Co5 Ge3 La1 (Cmcm, orthorhombic) by r2SCAN → electrons per atom (filled shells, La 5d) 2.2, band centre from the Fermi level (filled shells, La 5d) -2.69 eV, electrons per atom (filled shells, La 4f) 0.2, band centre from the Fermi level (filled shells, La 4f) -1.72 eV, electrons per atom (filled shells, Co 3d) 7.8, band centre from the Fermi level (filled shells, Co 3d) -2.26 eV
trirutile-type NiTa2O6 by PBEsol → spin moment of Ni 1.51 μB; vs measured: ordered moment 1.6 μB (for Ni, 1.5 K, neutron powder diffraction)
Mg2 O6 Sr1 Te1 (R-3, rhombohedral), at p = 7.5 GPa by r2SCAN+D4 → lowest optical phonon at the zone centre (negative if imaginary) 102.4 cm⁻¹, mean electronic relative permittivity 3.168, long-wavelength refractive index (mean over directions) 1.780, birefringence (extraordinary less ordinary index) 0.039
Cr1 O2 Sr1 (P4/mmm, tetragonal), (100) biaxial strain, ε∥ = +2%, ε⊥ = 0 by r2SCAN → largest spin moment on one atom 3.399 μB, energy relative to the unstrained cell 8.509 meV/atom, mean in-plane stress, positive in tension 5.066 GPa